1. PdAg2H2 (P-3m1): r²SCAN volume 11 A^3/atom
2. Ba2NbN3 (C2/c): r²SCAN+rVV10 volume 20 A^3/atom
3. MgZnO2 (P-6m2), -3% biaxial strain in the (0001) plane: PBEsol+U volume 10 A^3/atom
4. Si3H6S (P1): r²SCAN+rVV10 volume 15 A^3/atom
5. VWO5(OH) (P1): r²SCAN volume 11 A^3/atom
6. Na2PdH4 (I4/mmm): PBE0 volume 13 A^3/atom
7. SiHS (R-3): r²SCAN volume 20 A^3/atom
8. Ba2AlRuO6 (R-3m): r²SCAN volume 12 A^3/atom
9. AlGaPSb (Pm), (1,1) superlattice: PBE volume 25 A^3/atom
10. platinum disulfide (Pnnm): r²SCAN volume 18 A^3/atom; vs experimental value: PtS2 (P-3m1): volume 18.26 Å³/atom (diffraction)
11. NaMgAs (P4/nmm): r²SCAN volume 23 A^3/atom; vs experimental value: volume 23.26 Å³/atom (diffraction)
12. Cs7KPdP (Pm): r²SCAN volume 86 A^3/atom
13. GaB3As4 (P-43m): PET-OMAD-S (machine-learned potential) volume 16 A^3/atom
14. TiAgAl2 (P4/mmm): PET-OMAD-S (machine-learned potential) volume 16 A^3/atom
15. K2MnS2 (Ibam): HSE06 volume 27 A^3/atom; vs experimental value: volume 27.06 Å³/atom (diffraction)
16. La2O2(CN2) (C2/m): r²SCAN volume 15 A^3/atom
17. LaMg2 (Fd-3m): PBEsol volume 27 A^3/atom; vs experimental value: volume 28.49 Å³/atom (295 K, diffraction)
18. Li2Be2SbAs (P3m1): r²SCAN volume 15 A^3/atom
19. Tl3TaO4 (Imm2): r²SCAN+rVV10 volume 20 A^3/atom
20. D022 TiAl3 (I4/mmm): rev-vdW-DF2 volume 16 A^3/atom
21. NaRu(PO4)2 (R-3): r²SCAN volume 13 A^3/atom
22. zinc blende cadmium sulfide (F-43m), [111] axis strained uniaxially by +3.6%: PBE+D4 volume 26 A^3/atom; vs experimental value: unstrained CdS (F-43m): volume 24.81 Å³/atom (diffraction)
23. AlMo (Cmmm): PET-OMAD-S (machine-learned potential) volume 15 A^3/atom
24. RhAl3 (Pm-3m): PBEsol volume 14 A^3/atom
25. delafossite ScCuO2 (R-3m), (10-10) plane strained biaxially by +3%: PBEsol volume 13 A^3/atom; vs experimental value: unstrained ScCuO2 (R-3m): volume 12.75 Å³/atom (diffraction)
26. tin disulfide (P42/nmc): r²SCAN volume 27 A^3/atom
27. MgReCO6 (P-1): r²SCAN volume 16 A^3/atom
28. LaAgSb2 (P4/nmm): PBE volume 27 A^3/atom
29. antifluorite potassium hexachloroplatinate (Fm-3m): PET-MAD-S 1.6 (machine-learned potential) volume 26 A^3/atom; vs experimental value: volume 25.08 Å³/atom (22 K, diffraction)
30. TlLuO2 (P63/mmc): PBE volume 17 A^3/atom
31. magnesium metavanadate (I4/mmm): r²SCAN volume 28 A^3/atom; vs experimental value: MgV2O6 (C2/m): volume 11.28 Å³/atom (diffraction)
32. NaPN2 (Pna21): r²SCAN volume 11 A^3/atom; vs experimental value: NaPN2 (I-42d): volume 10.78 Å³/atom (diffraction)